VASP (mBJ) gives a 0.7 µm, 5×10¹⁵ cm⁻³ doped Ga2AsP layer a voltage at breakdown of 34.4 V and an electron ionization threshold E_th of 3.16 eV.
GGA-PBEsol gives B2 AuZn (space group Pm-3m) a density of states N(E) averaged over approximately E_F ± 0.2 eV of 0.237 states/eV per atom, an average Fermi velocity of 14.52 10⁵ m/s, a G_VRH of 22.54 GPa, a Hill-averaged Young's modulus of 64.23 GPa, a second-order elastic constant C11 of 148.0 GPa and a second-order elastic constant C12 of 140.3 GPa. In experiments on it, the C11 is 147.4 GPa (single crystal, experiment) and the C12 is 126.3 GPa (single crystal, ultrasonic pulse echo).
PET-OMAD-S+D3(BJ) (machine-learned potential) predicts that antifluorite Li2Te (-1.2% uniaxial strain along [111]) has a directionally averaged lattice thermal conductivity κ_L at 300 K of 10.05 W/m-K, a lattice thermal conductivity perpendicular to the c axis at 300 K of 10.13 W/m-K, a lattice thermal conductivity in the c direction at 300 K of 9.905 W/m-K and a directionally averaged lattice thermal conductivity at 300 K without isotope scattering of 10.84 W/m-K.
r²SCAN predicts that Sr2CaPN (space group Ima2, No. 46) has a mass density of 3.59 g/cm3 and a crystal binding energy relative to isolated atoms of 3.86 eV atom⁻¹.
GGA-PBEsol predicts that MgZnO2 (space group P-4m2) has a lattice parameter a of 3.248 angstrom, a c of 4.481 angstrom, a mass density of 4.274 g/cm3, a mean nearest-neighbour (NN) spacing of 1.970 angstrom, a shortest bond length from Zn to its first coordination sphere of 1.979 angstrom and a maximum distance from Zn to its first-shell neighbors of 1.979 angstrom.
PBE+D3 predicts that Li2InAs (space group P4/mmm) has a density of states N(E) averaged over approximately E_F ± 0.4 eV of 0.304 states/eV per atom.
r2SCAN+rVV10 gives Rb2NaLuBr6 (space group P21/c, No. 14) a volume of 33 A^3/atom.
r²SCAN predicts that HfSiSe (space group P4/nmm, No. 129) (on the lattice of HfSiS) has a density of states N(E) averaged over approximately E_F ± 0.2 eV of 0.110 states/eV per atom.
GGA-PBE predicts that LiNi2Si (space group Fm-3m, No. 225) has a net magnetic moment μ of 0.0 Bohr magnetons per atom.
r2SCAN+rVV10 predicts that HgAu2SiTe4 (space group I-4, No. 82) has a mass density of 7.50 g/cm3 and a crystal binding energy relative to isolated atoms of 2.95 eV atom⁻¹.
r²SCAN predicts that Li2HfI6 (space group R-3) has an electronic part of the relative permittivity at the r²SCAN level of 4.57.
PET-OMAD-S (machine-learned potential) gives ZrScCo4Si4 (space group Cmmm) a bulk modulus B_0 of 173 GPa.
r²SCAN gives Mn3NiC (space group Pm-3m, No. 221) a largest site-resolved magnetic moment of 2.93 μB, a spontaneous magnetization of 0.00 T, a magnitude of the spin polarisation of the Fermi-level density of states of 0.0 % and an energy by which FM order is favored over the best competing order of -28 meV per magnetic atom.
GGA-PBEsol gives NiIn2 (space group I4/mcm, No. 140) a mass density of 8.828 g/cm3, a mean nearest-neighbour (NN) spacing of 2.702 angstrom, a lattice parameter a of 6.336 angstrom, a c of 5.405 angstrom and an average Ni-site bond length (10 nearest neighbors) of 2.702 angstrom.
PBE+D2 gives c-BAs (+2.4% biaxial strain in the (111) plane) a volume of 14 A^3/atom. When unstrained BAs (F-43m) is measured, the volume is 13.63 Å³/atom (diffraction).
r²SCAN predicts that A-type Tm2O3 has a volume of 13 A^3/atom. Experimentally, Tm2O3 (Ia-3) has a volume of 14.43 Å³/atom (diffraction).